At the PBEsol level, yttrium gold germanide (YAuGe) in P63mc, No. 186 shows a formation energy of -0.9 eV per atom. As measured, unstrained YNiSb (F-43m) has a thermal conductivity of 2.3 W/(m K) (300 K, lattice part). According to PET-OMat-S (machine-learned potential), half-Heusler YNiSb (+1.5% uniaxial strain along [001]) has a mean lattice thermal conductivity at 300 K of 7.543 W/(m K), a lattice thermal conductivity across the c axis at 300 K of 7.784 W/(m K), a lattice thermal conductivity along the c axis at 300 K of 7.060 W/(m K) and a mean lattice thermal conductivity at 300 K with a single isotope of each element of 7.738 W/(m K). At the r²SCAN level, NaCaN in P42/mmc shows a density of 2.30 g/cm³ and a cohesive energy of 2.90 eV/atom. At the PBE level, Y2ReOs3 in P63/mmc shows a volume of 18 Å³ per atom. At the r2SCAN+U level, MgFe3B8O16 in C2, No. 5 shows a volume of 8 Å³ per atom. Measurements on VC (Fm-3m) find a formation enthalpy of -100.9 kJ/mol (NaCl type). At the PBE level, rock-salt VC in Fm-3m shows a formation energy of -0.4 eV per atom. When ScB2 (P6/mmm) is measured, the volume is 10.08 Å³/atom (diffraction). At the r²SCAN level, scandium boride (ScB2) in I41/amd, No. 141 shows a volume of 10 Å³ per atom. According to r2SCAN+rVV10, Ba2SbBSe5 in C2/m has a magnetic moment of 0.0 μB per atom. Measurements on Ga0.25Al0.75As (alloy, F-43m) find a band gap of 2.0 eV (300 K, indirect, Schottky barrier photoresponse). At the PBE0@PBE level, ordered Ga0.25Al0.75As in P-4m2, No. 115 shows a calculated band gap of 2.7 eV. According to PBEsol, KBiF4 in R-3m has a formation energy of -2.6 eV per atom. Experimentally, MnO(OH) (Pnma) has a volume of 8.72 Å³/atom (diffraction). According to r²SCAN, MnO(OH) in C2/m has a volume of 9 Å³ per atom. At the HSE06 with spin-orbit coupling level, Li4B3N3Te2 in P321, No. 150 shows a Rashba coefficient of the conduction edge in HSE06 of 0.03 eV Å, a valley splitting of the valence edge in HSE06 of 0.000 meV and an excess of the least direct gap over the band gap with spin-orbit coupling in HSE06 of 0.10 eV. At the r²SCAN level, intermetallic LuNi4In in F-43m, No. 216 shows a density of 10.51 g/cm³, an energy above competing phases of -35 meV/atom, a cohesive energy of 4.61 eV/atom and a states at Fermi level of 0.77 per eV per atom. According to r2SCAN+rVV10, lithium niobium nitride (LiNbN2) in Pnma, No. 62 has a density of 4.54 g/cm³, an energy above competing phases of 8 meV/atom and a cohesive energy of 5.67 eV/atom. According to PBE+D3(BJ), AlBAs2 in P-4m2, No. 115 (+1% biaxial strain in the (001) plane) has an electron effective mass of 0.21 electron masses. According to r²SCAN, magnesium molybdenum arsenide (MgMoAs2) in P63/mmc, No. 194 has a magnetic moment of 0.0 μB per atom. Measurements on ZnSe (F-43m) at ambient pressure find a band gap of 2.69 eV. At the HSE06@PBE level, zinc-blende ZnSe in F-43m, No. 216 (at 2 GPa) shows a calculated band gap of 2.5 eV. As measured, BAs (F-43m) has a = 4.777 Å and a density of 5.22 g/cm³. According to PBEsol, cubic BAs in F-43m, No. 216 has a lattice constant a of 4.778 Å, a density of 5.221 g/cm³, a mean distance to the nearest neighbour of 2.069 Å and a mean distance from B to its 4 nearest neighbours of 2.069 Å. As measured, LiPO3 (monoclinic, P2/c) has a density of 2.461 g/cm³. At the r²SCAN level, LiPO3 in Cc, No. 9 shows a density of 2.07 g/cm³, an energy above competing phases of 16 meV/atom and a cohesive energy of 5.14 eV/atom. According to r²SCAN, copper magnesium gallium oxide (Cu3Mg2GaO8) in R-3m, No. 166 has a magnetic moment of 0.0 μB per atom. According to phonons alone in r2SCAN, at 300 K, La5NS4 in R-3m, No. 166 has a mean free path of electrons at 300 K in r2SCAN of 6.5 nm. At the r2SCAN, of the electrons alone, at long wavelengths level, sodium silver bismuth bromide (Na2AgBiBr6) in R3, No. 146 shows a birefringence of 0.040 and a refractive index of 2.053. According to PBE0@PBE, a two-dimensional crystal of Bi2Se2Te has a calculated smallest direct gap of 2.537 eV. At the PBE level, P replacing O (site 3 of 4) in ordered Ba0.5Sr0.5TiO3 in Cm, No. 8 (16.7% P) (remark: doubtful: the moment doesn't fit the electron count, so bands are partly filled on this k-mesh) shows a net spin moment of the cell of 0.896 μB and a largest spin moment on one atom of 0.257 μB. At the AM05 level, Ag2TaSbO6 in R-3, No. 148 shows a bulk modulus of 179 GPa. According to PBE+D3(BJ), a two-dimensional crystal of magnesium indium selenide (MgIn2Se4) in R-3m, No. 166 (1 layer) has a cleavage energy of 0.3 J/m². According to PBE, intermetallic Li6Cu3Ga in P-6m2, No. 187 has a density of 3.20 g/cm³, an energy above competing phases of 130 meV/atom, a cohesive energy of 2.28 eV/atom and a states at Fermi level of 0.32 per eV per atom. According to PBE, cesium strontium osmium oxide (Cs2SrOsO6) in Fm-3m, No. 225 has a formation energy of -1.7 eV per atom. According to PBE, ScB2C4 in Pmc21 has a magnetic moment of 0.0 μB per atom. According to HSE06, SrBC2Cl in Ama2 has a calculated band gap of 0.6 eV. According to r²SCAN, intermetallic UTa3 in Fm-3m, No. 225 has a magnetic moment of 0.0 μB per atom. Experiment gives Ca2PI (R-3m) at ambient pressure a volume of 29.75 Å³/atom (diffraction). According to PET-OMat-S (machine-learned potential), Ca2PI in R-3m, No. 166 (at 4 GPa) has a volume of 27 Å³ per atom.